DFT results

| compound | space group | case | theory | computed E_gap [eV] | lab value |
|---|---|---|---|---|---|
| rhombohedral SnPb2SrTe4 | R-3m | - | HSE06 hybrid DFT | 1.2 | - |
| monoclinic Sn2La4N | P2_1/m | - | r2SCAN meta-GGA | 0.0 | - |
| tetragonal aluminium arsenide | P4_2/mnm | - | RS-DDH | 2.0 | AlAs (zinc blende, F-43m): band gap = 2.1 eV (photoresponse of surface barrier contact) |
| Ba2OAtF | C2/m | - | HSE06 hybrid DFT | 4.0 | - |
| trigonal Cd3Te2S | P3m1 | - | HSE06 hybrid DFT | 1.0 | - |
| GeF4 | I-43m | at 1 GPa | HSE06+D3 | 8.0 | - |
| tetragonal TiSiSe | P4/nmm | - | HSE06 hybrid DFT | 0.0 | - |
| monoclinic Hg3Bi2S2Cl8 | C2/m | r2SCAN+rVV10 optimized structure | evGW0 | 4.8 | band gap = 3.26 eV (optical measurement) |